r2SCAN+rVV10 run on Ba₂PdS₃ [Immm, #71] finished: energy above the convex hull = 51 meV atom⁻¹, atomization energy per atom = 4.76 eV per atom, D(E_F) = 0.31 per eV per atom, band value of the electronic specific heat coefficient = 4.44 mJ/(mol K²), calculated density = 4.93 g/cm^3
r²SCAN run on LiCu₂AsS₄ [I4̄2m, #121] finished: heat capacity at 50 K and constant volume = 47.2 J/(mol K), heat capacity at 100 K and constant volume = 100.0 J/(mol K), heat capacity at 200 K and constant volume = 158.4 J/(mol K), heat capacity at 298 K and constant volume = 178.4 J/(mol K), heat capacity at 600 K and constant volume = 193.6 J/(mol K), heat capacity at 1000 K and constant volume = 197.6 J/(mol K)
PET-OMAD, anharmonic (SCPH), at 300 K, on a structure that the potential relaxed and DFT didn't run on Ba2TiSi2O8 [P4bm], temperature: 300 finished: SCPH atomic volume at 300 K using a machine learning interatomic potential = 14.74 Å3/atom, SCPH vibrational entropy S_vib at 300 K (MLIP) = 276 J/(mol K) [measured: volume = 14.55 Å³/atom (diffraction)]
r²SCAN run on PtCo3Si4 [R3] finished: lowest optical phonon frequency at Γ (imaginary shown as negative) = 119.3 1/cm, mean coefficient of linear thermal expansion at T = 300 K = 10.15 ppm/°C, macroscopic Grüneisen parameter at 300 K = 2.253, C_p at 300 K = 180.40 J/(mol K), entropy at 298.15 K = 196.48 J/(mol K)
PET-OMAD-S (machine-learned potential) run on Be₃RuTi₄ [Im3̄m, #229] finished: mean coefficient of linear thermal expansion at T = 300 K = 8.703 ppm/°C, macroscopic Grüneisen parameter at 300 K = 1.415, C_p at 300 K = 168.80 J/(mol K), entropy at 298.15 K = 174.48 J/(mol K)
r²SCAN run on Co₄InSn₆ [I4̄2m, #121] finished: energy above the convex hull = 95 meV atom⁻¹, atomization energy per atom = 3.62 eV per atom, D(E_F) = 0.45 per eV per atom, band value of the electronic specific heat coefficient = 11.7 mJ/(mol K²), calculated density = 8.57 g/cm^3, formation energy per atom including spin-orbit coupling = 0.095 eV per atom
r²SCAN run on Mn2RhPt [P4/mmm] finished: energy above the convex hull = 1 meV atom⁻¹, atomization energy per atom = 4.99 eV per atom, D(E_F) = 0.89 per eV per atom, band value of the electronic specific heat coefficient = 8.36 mJ/(mol K²), calculated density = 11.92 g/cm^3, formation energy per atom including spin-orbit coupling = -0.590 eV per atom
r²SCAN run on Y₅Ge₂O₁₂ [C2/m, #12] finished: S_vib at 50 K = 15 J/(mol K), S_vib at 100 K = 76 J/(mol K), S_vib at 200 K = 226 J/(mol K), S_vib at 298 K = 359 J/(mol K), S_vib at 600 K = 650 J/(mol K), S_vib at 1000 K = 882 J/(mol K)
GGA-PBEsol run on Cu₂InGaSe₄ [I4̄, #82] finished: mean coefficient of linear thermal expansion at T = 300 K = 7.390 ppm/°C, macroscopic Grüneisen parameter at 300 K = 0.852, C_p at 300 K = 191.12 J/(mol K), entropy at 298.15 K = 304.24 J/(mol K)
PBEsol+DMFT run on PdPbI6 [R-3m], +1.5% biaxial strain in the (0001) plane, other dimensions held finished: γ = 6.080 mJ/(mol K²)
PBEsol+DMFT run on trinickel tetraselenide (Ni3Se4) [R3̄m, #166], cell parameters taken from Pt₃Se₄ finished: γ = 13.538 mJ/(mol K²)
PBEsol+DMFT run on MoAl [P4/nmm, #129] finished: γ = 2.382 mJ/(mol K²)
r²SCAN run on Au4Al with Zn on 6 of 16 Au sites finished: relative volume of formation = -0.905 %, enthalpy of formation from the elements = -0.248 eV/atom, energy above competing phases = 0.047 eV/atom
PBEsol+DMFT run on ScNi₂Si₃ [I4/mmm, #139], +1% uniaxial strain parallel to [100] finished: γ = 6.960 mJ/(mol K²)
r²SCAN run on τ-manganese aluminum (MnAl) finished: heat capacity at 50 K and constant volume = 5.0 J/(mol K), heat capacity at 100 K and constant volume = 21.2 J/(mol K), heat capacity at 200 K and constant volume = 38.8 J/(mol K), heat capacity at 298 K and constant volume = 44.4 J/(mol K), heat capacity at 600 K and constant volume = 48.4 J/(mol K), heat capacity at 1000 K and constant volume = 49.4 J/(mol K)
r²SCAN run on KNd(SO₄)₂ [P1̄, #2] finished: heat capacity at 50 K and constant volume = 44 J/(mol K), heat capacity at 100 K and constant volume = 101 J/(mol K), heat capacity at 200 K and constant volume = 161 J/(mol K), heat capacity at 298 K and constant volume = 199 J/(mol K), heat capacity at 600 K and constant volume = 258 J/(mol K), heat capacity at 1000 K and constant volume = 282 J/(mol K)